The ionization energy of the lanthanum atom is 5.58 eV. The measured ionization energy of cerium is 5.54 eV.